{"compound": "tin telluride", "space_group": "R-3m, rhombohedral", "system": "+0.75% biaxial strain in the (0001) plane", "method": "r2SCAN+rVV10", "volume [Å³/atom]": 33.8, "experimental value": "unstrained SnTe (Fm-3m): volume 31.11 Å³/atom (diffraction)"}
{"compound": "YBiS3", "space_group": "P2_1/m, monoclinic", "method": "r2SCAN + spin-orbit coupling", "undoped conductivity over relaxation time (best conducting, 900 K) [×10¹⁸ per Ω m s]": 0.0010, "undoped conductivity over relaxation time (second, 900 K) [×10¹⁸ per Ω m s]": 0.00080, "undoped conductivity over relaxation time (third, 900 K) [×10¹⁸ per Ω m s]": 0.00026}
{"compound": "ScPSe2S2", "space_group": "P-1, triclinic", "system": "at 600 K", "method": "r2SCAN+rVV10", "lattice thermal conductivity [W/(m K)]": 1.1, "isotopically pure lattice thermal conductivity [W/(m K)]": 1.1, "lattice thermal conductivity in 100 nm grains [W/(m K)]": 0.92, "lattice thermal diffusivity [mm²/s]": 0.67, "isochoric heat capacity [MJ/(m³ K)]": 1.67, "heat capacity weighted anharmonic linewidth percent of frequency": 5.0}
{"compound": "CS2", "space_group": "Cmce", "system": "at 2 GPa", "method": "DFT-LDA", "hole mass (harmonic mean over directions) [m_e]": 0.727}
{"compound": "hexagonal LiO", "space_group": "P63/mmc", "system": "-4.5% biaxial strain in the (10-10) plane", "method": "GW (G0W0@HSE06)", "computed smallest direct gap [eV]": 7.080, "experimental value": "unstrained LiO (P63/mmc): optical gap 3.0 eV (powder, 295 K, UV/Vis diffuse reflectance)"}
{"compound": "La2YB3O9", "space_group": "C2/c, monoclinic", "method": "PBEsol ΔSCF, scaled to measurement", "estimated energy of Ce³⁺'s lowest 4f-5d absorption [eV]": 3.52}
{"compound": "CsBrF", "space_group": "I4/mmm, tetragonal", "system": "(110)-oriented surface, terminated by CsBrF over CsBrF", "method": "r2SCAN+rVV10", "outer atoms move out from slab middle (Cs) [Å]": 0.01, "outer atoms move out from slab middle (F) [Å]": -0.09, "outer atoms move out from slab middle (Br) [Å]": 0.05}
{"compound": "AlH7B2P2O13", "space_group": "C2/c", "method": "r2SCAN meta-GGA", "volume [Å³/atom]": 8.7}
{"compound": "Tl3CrNp2S6", "space_group": "C2/m, monoclinic", "method": "r2SCAN meta-GGA", "hole mass (along a) [m_e]": 1.7, "hole mass (along b) [m_e]": 6.9}
{"compound": "BiScS3", "space_group": "P21/m", "method": "r2SCAN+rVV10", "mean on site force constant (Bi) [N/m]": 113, "mean on site force constant (Sc) [N/m]": 130, "mean on site force constant (S) [N/m]": 102}
{"compound": "ZrTaCo", "space_group": "Fddd, orthorhombic", "method": "r2SCAN meta-GGA", "absorption of a small sphere in water (400 to 700 nm) [μm²/μm³]": 13, "absorption of a small sphere in water (700 to 1350 nm) [μm²/μm³]": 3.4}
{"compound": "BeCd3S4", "space_group": "P-43m, cubic", "system": "+1% biaxial strain in the (001) plane", "method": "BLYP+D3(BJ)", "energy relative to the unstrained cell [meV/atom]": 0.879, "mean in-plane stress, positive in tension [GPa]": 0.640}
{"compound": "magnesium orthosilicate", "space_group": "Cmc2_1, orthorhombic", "system": "at 300 K", "method": "r2SCAN meta-GGA", "lattice thermal conductivity within one 100 nm grain (a) [W/(m K)]": 12, "lattice thermal conductivity within one 100 nm grain (b) [W/(m K)]": 4.6, "lattice thermal conductivity within one 100 nm grain (c) [W/(m K)]": 5.7}
{"compound": "RaGdAgSe3", "space_group": "Cmcm, orthorhombic", "method": "r2SCAN+rVV10", "formation energy [eV/atom]": -1.77}
{"compound": "BaCoTe2O8", "space_group": "C2/m", "system": "(100) surface, 8.4 Å film", "method": "r2SCAN meta-GGA", "surface ionization energy [eV]": 6.10}
{"compound": "brunogeierite (iron orthogermanate)", "system": "on the r2SCAN+U structure", "method": "r2SCANh", "computed least direct gap [eV]": 1.58, "experimental value": "optical gap 2.3 eV (spinel, single crystal, approximate, optical absorption edge)"}
{"compound": "ScCoPtGa", "space_group": "F-43m, cubic", "method": "r2SCAN meta-GGA", "unscreened plasma energy of free electrons [eV]": 4.15, "lowest plasmon [eV]": 14.59, "sunlight absorbed by an opaque piece [%]": 48, "daylight through a 10 nm film [%]": 26, "mean interband ε2 from 800 to 2500 nm": 18}
{"compound": "P6/mmm NbAu2(11-20) on P4/nmm Bi2OS2(001)", "method": "r2SCAN+rVV10", "shortest distance across [Å]": 2.42}
{"compound": "Mg3Rh3Ge", "space_group": "R-3m, rhombohedral", "method": "r2SCAN meta-GGA", "nearest neighbours (Mg–Rh) [Å]": 2.60, "nearest neighbours (Rh–Ge) [Å]": 2.60}
{"compound": "KNaAmNbO5", "space_group": "P4/nmm, tetragonal", "method": "r2SCAN meta-GGA", "net magnetic moment [μB/atom]": 0.00}
{"compound": "potassium chromate", "space_group": "Pnma, orthorhombic", "method": "r2SCAN meta-GGA", "remark": "without LO-TO splitting", "highest zone-center phonon frequency [cm-1]": 976}
{"compound": "NaTl2VCl6", "space_group": "C2/m", "method": "r2SCAN+U+rVV10", "mean electron effective mass [m_e]": 12.00}
{"compound": "vanadium pentoxide", "space_group": "Cmcm, orthorhombic", "system": "n-type carriers", "method": "r2SCAN + spin-orbit coupling", "highest power factor over relaxation time (300 K) [×10¹⁰ W/(m K² s)]": 10, "highest power factor over relaxation time (600 K) [×10¹⁰ W/(m K² s)]": 17, "highest power factor over relaxation time (900 K) [×10¹⁰ W/(m K² s)]": 20}
{"compound": "amorphous Ge35Sb16Se49", "method": "r2SCAN with HSE06's shift", "remark": "a learned potential made the glass; this method failed a lab check: Tauc gap, between like materials", "computed Tauc gap [eV]": 0.788}